Task: estimate the r2SCAN linear response, Monte Carlo result for CoCu2Ba2O2S2 (I4/mmm, #139).
Answer: linear-response Néel temperature T_N 142 K

Q: What does r2SCAN linear response, Monte Carlo give for calcium copper oxychloride (I4/mmm, #139)?
A: The linear-response Néel temperature T_N is 237 K.
Measurements on it find a Néel temperature of 247 K (by neutron diffraction, on a single crystal).

Q: What does r2SCAN linear response, Monte Carlo give for VFeF6 (P4/mmm, #123)?
A: The linear-response Néel temperature T_N is 280 K.

Task: estimate the r2SCAN linear response, Monte Carlo result for Tc2TiBa3O9 (P4/mmm, #123).
Answer: linear-response Néel temperature T_N 660 K

Q: What does r2SCAN linear response, Monte Carlo give for CoCaH3 (Pm-3m, #221) (transition: Néel)?
A: The linear-response Néel temperature T_N is 470 K.

Task: estimate the r2SCAN linear response, Monte Carlo result for PdNiK2F6 (P4/mmm, #123).
Answer: linear-response Néel temperature T_N 590 K

Q: What does r2SCAN linear response, Monte Carlo give for Ba3Mo2O5N2 (I4/mmm)?
A: The linear-response Néel temperature T_N is 191 K.

Q: What does r2SCAN linear response, Monte Carlo give for MnSrCl5 (Pmmm, #47)?
A: The linear-response Néel temperature T_N is 100 K.

Q: What does r2SCAN linear response, Monte Carlo give for KMnCl3 (P4/mbm)?
A: The linear-response Néel temperature T_N is 126 K.
In experiments on KMnCl3 (Pnma), the Néel temperature is 100 K (roughly).

Q: What does r2SCAN linear response, Monte Carlo give for Ba2TiReO6 (R-3m) (transition: Néel)?
A: The linear-response Néel temperature T_N is 379 K.

Task: estimate the r2SCAN linear response, Monte Carlo result for potassium tetrafluoroferrate(III) (Cmcm, #63).
Answer: linear-response Néel temperature T_N 192 K
In the lab, KFeF4 (Cmcm) shows a Néel temperature of 137 K.